With r²SCAN+rVV10, we obtain for C16H14BrNO2 (P21) an atomic volume of 10 Å^3/atom.
With r²SCAN+rVV10, we obtain for gold oxychloride (R-3) an atomic volume of 19 Å^3/atom. As measured, AuOCl (R-3) has a volume of 18.98 Å³/atom (diffraction).
Calculations on Sr₃ZnGe₂ (Pnma) with r²SCAN yield an atomic volume of 30 Å^3/atom.
Calculations on Rb₂LiTiSb₂ (Ibam) with r²SCAN+rVV10 yield an atomic volume of 32 Å^3/atom.